Reported measurements

composition, source, unit cell volume [Å³]
"W (β (A15), Pm-3n, 8 atoms per cell)", experimental, 128
"ScGaPd2 (Fm-3m, Z = 4, quoted from Dwight and Kimball)", experimental, 256
"LuCo3B2 (P6/mmm, 6 atoms per cell, diffraction)", experimental, 65
"Se (trigonal chain structure, P3121, 3 atoms per cell, x-ray diffraction)", experimental, 82
"MnO (NaCl type (B1), Fm-3m, Z = 4, 299 K)", experimental, 87
"SiO2 (keatite, P43212, 36 atoms per cell)", experimental, 480
"Be3P2 (cubic, anti-Mn2O3 type, Ia-3, 80 atoms per cell)", experimental, 1050
"AlNi2Ti (Cu2AlMn type (L21), Fm-3m, Z = 4)", experimental, 202